Calculated properties

Q: What does r2SCAN+rVV10 give for FeTaTe4 (Pmn21)?
A: The volume is 25.7 Å³/atom.

Task: estimate the PBEsol result for 10H-zinc monosulfide (ε_biax = +0.75% in the (11-20) plane).
Answer: volume 19.4 Å³/atom
When unstrained ZnS (10-layer polytype, P63mc) is measured, the volume is 19.76 Å³/atom (diffraction).

Q: What does PBEsol give for In2BNP2 (Cm, no. 8)?
A: The volume is 16.8 Å³/atom.

Task: estimate the r2SCAN+rVV10 result for KMgNpTe3 (P21/m, no. 11).
Answer: volume 36.7 Å³/atom